When monoclinic WTeSe (C2/m, #12) is calculated with HSE06+D3, the computed energy gap is 0.00 eV.

We ran DFT-HSE06 on trigonal Cu2ZnO4 (copper zinc oxide) (P3m1, #156) and found that its computed energy gap is 0.13 eV.

We ran DFT-HSE06 on rhombohedral CuKC2N2 (R-3m, #166) and found that its computed energy gap is 4.62 eV.

When rhombohedral LaTlS2 (lanthanum thallium sulfide) (R-3m, #166) is calculated with HISS, the computed energy gap is 2.92 eV.

When triclinic C6H4O4N2·H2O (P-1, #2) is calculated with DD-RSH-CAM, the computed energy gap is 6.32 eV.

When orthorhombic Ti2MoAlN2 (titanium molybdenum aluminum nitride) (Imm2, #44) (at 12 GPa) is calculated with HISS, the computed energy gap is 0.00 eV.

We ran DFT-HSE06 on monoclinic Li4CrSnO6 (lithium chromium tin oxide) (C2, #5) and found that its computed energy gap is 2.55 eV.

We ran HSE06+D3(BJ) on trigonal Se (P3121) (+3% biaxial strain in the (0001) plane) and found that its computed energy gap is 1.86 eV. Experiment gives unstrained Se (hexagonal, P3121) a band gap of 1.74 eV (300 K).

We ran HSEsol on orthorhombic CaSi2Se5 (Cmce, #64) and found that its computed energy gap is 2.71 eV.

We ran GW (G₀W₀@r2SCAN) on orthorhombic Na2MgCl4 (sodium magnesium chloride) (Pbam, #55) and found that its computed energy gap is 8.31 eV.

We ran DFT-HSE06 on the tetragonal NiLaGeN (100) surface (P4/nmm, #129) (7.6 Å film) and found that its computed energy gap is 0.00 eV.

When tetragonal La-Hg-Zn compound La4Hg3Zn (P4/mmm, #123) (at 8 GPa) is calculated with DFT-HSE06, the computed energy gap is 0.00 eV.

When ZnSe (P63/mmc) is calculated with DFT-HSE06 (remark: doubtful), the computed energy gap is 0.66 eV. In experiments on ZnSe (F-43m), the band gap is 2.67 eV (300 K, direct).

We ran MS0 on orthorhombic Al5PAsSb3 (Imm2, #44) (at 3 GPa) and found that its computed energy gap is 1.33 eV.

When tetragonal MgHgS2 (magnesium mercury sulfide) (P-4m2, #115) is calculated with DFT-HSE06, the computed energy gap is 1.98 eV.

When K2Ce(PO4)2 (P21/c) is calculated with DFT-r2SCAN, the computed energy gap is 1.76 eV. Experiment gives it a band gap of 2.46 eV (optical absorption).

We ran HLE17 on tetragonal Cs3TlF6 (cesium thallium fluoride) (I4/mmm, #139) and found that its computed energy gap is 4.34 eV.

We ran RS-DDH+SOC on monoclinic Ba6S5Te (C2/m, #12) (+2.25% shear strain between [001] and [010]) and found that its computed energy gap is 3.17 eV.

When monoclinic TbLaNBr3 (C2/m, #12) is calculated with DFT-HSE06 (remark: 4f levels left out), the computed energy gap is 2.78 eV.

We ran DFT-HSE06 on monoclinic Fe2TiCl8 (iron titanium chloride) (C2/m, #12) and found that its computed energy gap is 1.74 eV.

We ran r2SCAN+rVV10 on monoclinic NbRuS4 (niobium ruthenium sulfide) (C2/m, #12) and found that its computed energy gap is 0.00 eV.

When tetragonal Cs2LiLuI6 (cesium lithium lutetium iodide) (I4/mmm, #139) is calculated with DFT-HSE06, the computed energy gap is 4.35 eV.

We ran DFT-r2SCAN on tetragonal Sc-Pt-Sn compound Sc5Pt4Sn (P4/mmm, #123) and found that its computed energy gap is 0.00 eV.

When orthorhombic BaPdThSe3 (barium palladium thorium selenide) (Cmcm, #63) is calculated with r2SCAN+rVV10, the computed energy gap is 1.02 eV.

We ran DFT-HSE06 on Rb2HgTeS (P21/m) and found that its computed energy gap is 1.74 eV.

When rhombohedral Cu4SnP10 (copper tin phosphide) (R3m, #160) is calculated with DFT-HSE06, the computed energy gap is 1.04 eV.

When trigonal Cu-Au-In compound Cu2AuIn2 (P3m1, #156) is calculated with DFT (LDA), the computed energy gap is 0.00 eV.

We ran DFT-HSE06 on trigonal Ba3CaAm2O9 (barium calcium americium oxide) (P-3m1, #164) and found that its computed energy gap is 3.05 eV.

When triclinic K4H5PO16S3 (P1, #1) is calculated with DFT-HSE06, the computed energy gap is 7.33 eV.

We ran DFT-r2SCAN on tetragonal Ti-Au compound TiAu4 (I4/m, #87) (+2% biaxial strain in the (001) plane) and found that its computed energy gap is 0.00 eV.

We ran DFT-HSE06 on tetragonal NaLiIn2Te4 (sodium lithium indium telluride) (I-4, #82) and found that its computed energy gap is 2.17 eV.

We ran r2SCAN+rVV10 on Cu2CdSiS4 (Pc) and found that its computed energy gap is 1.63 eV. As measured, Cu2CdSiS4 (orthorhombic, Pmn21) has a band gap of 2.45 eV.